DFT results

formula & symmetry & method & volume [Å³ per atom] & lab value \\
\hline
beta-MoSi2 & P6222 & PBE & 13.5 & MoSi2 (I4/mmm): volume = 13.42 Å³/atom (diffraction) \\
Be2TeSe & I-42d & HSE06+D3 & 18.7 & - \\
ordered Hg$_{0.5}$Zn$_{0.5}$Te & No. 156 & PET-OMAD-S (machine-learned potential) & 31.2 & - \\
MoLa$_{2}$O$_{6}$ & No. 12 & r²SCAN & 14.4 & MoLa2O6 (I-42m): volume = 14.85 Å³/atom (diffraction) \\